Simulation summary

Cu2 Ni2 P4 Sr3 (P-3m1, trigonal) by r2SCAN -> atomic volume 19.2 Å³/atom
As2 Hg1 Sn1 (R-3m, rhombohedral) by r2SCAN+rVV10 -> atomic volume 22.6 Å³/atom
F6 K1 Rb2 Tl3 (C2/m, monoclinic) by r2SCAN -> atomic volume 21.4 Å³/atom
Ba7 Bi3 Na1 Te3 (R3, rhombohedral) by r2SCAN+rVV10 -> atomic volume 40.7 Å³/atom
Fe1 Ir1 Pt1 Ta1 (Pmmm, orthorhombic) by r2SCAN -> atomic volume 14.6 Å³/atom
Ba1 Bi4 O12 Sr1 (C2/m, monoclinic), +1.6% biaxial strain in the (001) plane by PET-OMat-S (machine-learned potential) -> atomic volume 17.8 Å³/atom
Co3 La1 Pd2 (Cmmm, orthorhombic) by HSE06 (remark: doubtful: the cells may be in different spin or electronic states, so their differences needn't come from the stated change) -> atomic volume 17.3 Å³/atom
Ag4 Au5 Zn1 (P2/m, monoclinic), +1% uniaxial strain along [100] by r2SCAN -> atomic volume 17.1 Å³/atom
Al2 As3 Cd1 Cs1 (Ama2, orthorhombic) by r2SCAN+rVV10 -> atomic volume 26.6 Å³/atom
Mg2 S3 Te1 Zn2 (P3m1, trigonal), at 6 GPa by r2SCAN0 -> atomic volume 21.4 Å³/atom
Mo1 O3 Y1 (Pnma, orthorhombic) by r2SCAN+U+rVV10 -> atomic volume 12.3 Å³/atom
K1 Rb1 S4 Sb2 (C2, monoclinic) by MACE-MPA-0 (machine-learned potential) -> atomic volume 33.2 Å³/atom
Ca1 Na2 O2 (P-3m1, trigonal) by r2SCAN -> atomic volume 13.6 Å³/atom
C4H12Br4FeAs (F-43m, cubic) by r2SCAN+D3(BJ) -> atomic volume 15.2 Å³/atom
Cu1 S3 Y4 (R-3m, rhombohedral) by r2SCAN -> atomic volume 21.7 Å³/atom
infinite-layer SrCuO2 (P4/mmm, tetragonal), +0.75% uniaxial strain along [100] by HSE06 -> atomic volume 13.2 Å³/atom
Zn3P2S8 (P-4n2) by MS2 -> atomic volume 21.4 Å³/atom; vs measured: volume = 21.31 Å³/atom (diffraction)
C28H30O2S2 (P-1, triclinic), at 4 GPa by HSE06+D3 -> atomic volume 7.8 Å³/atom; vs measured: C28H30O2S2 (P-1) at ambient pressure: volume = 9.95 Å³/atom (293 K, diffraction)
SrMgAg5 (I-4m2), -1% biaxial strain in the (001) plane by HSE06 -> atomic volume 21.1 Å³/atom
Ge1 K1 Sb1 (R3m, rhombohedral) by HSEsol -> atomic volume 31.1 Å³/atom
Cl1 Cs1 F6 (R-3m, rhombohedral), -2% uniaxial strain along [11-20] by HSE06 -> atomic volume 19.2 Å³/atom
SrHgO2 (P63/mmc) by PBEsol -> atomic volume 19.9 Å³/atom; vs measured: SrHgO2 (P3221): volume = 20.14 Å³/atom (diffraction)
TaN (Pm-3m) by SCAN -> atomic volume 12.5 Å³/atom; vs measured: TaN (P6/mmm): volume = 11.28 Å³/atom (diffraction)
As4 Ba1 Sr1 Zr2 (P-6m2, hexagonal), 1 + 1 superlattice by r2SCAN -> atomic volume 25.9 Å³/atom
SrAg2Zn2 (P4/nmm) by r2SCAN -> atomic volume 21.7 Å³/atom
Hg1 In1 P1 Te1 (R3m, rhombohedral) by HSE12s -> atomic volume 29.9 Å³/atom
Al8 Co1 O16 Zn3 (P-4m2, tetragonal) by r2SCAN+U -> atomic volume 9.4 Å³/atom
Fe1 Mn1 Pd14 (P4/mmm, tetragonal) by r2SCAN -> atomic volume 14.8 Å³/atom
Al1 Co4 Ga1 La4 (C2, monoclinic) by HSE06 (remark: doubtful: it relaxed to a cell whose proportions differ from the given one's by over 8%) -> atomic volume 20.2 Å³/atom
Cr1 In2 O8 Te1 (Cmmm, orthorhombic) by PET-OMat-S (machine-learned potential) -> atomic volume 12.2 Å³/atom
H4 I1 In1 Na2 O4 (P4/nmm, tetragonal) by SevenNet-l3i5+D3(BJ) (machine-learned potential) -> atomic volume 14.2 Å³/atom
Al1 Hf2 N1 Zr1 (Cmc21, orthorhombic) by r2SCAN -> atomic volume 16.9 Å³/atom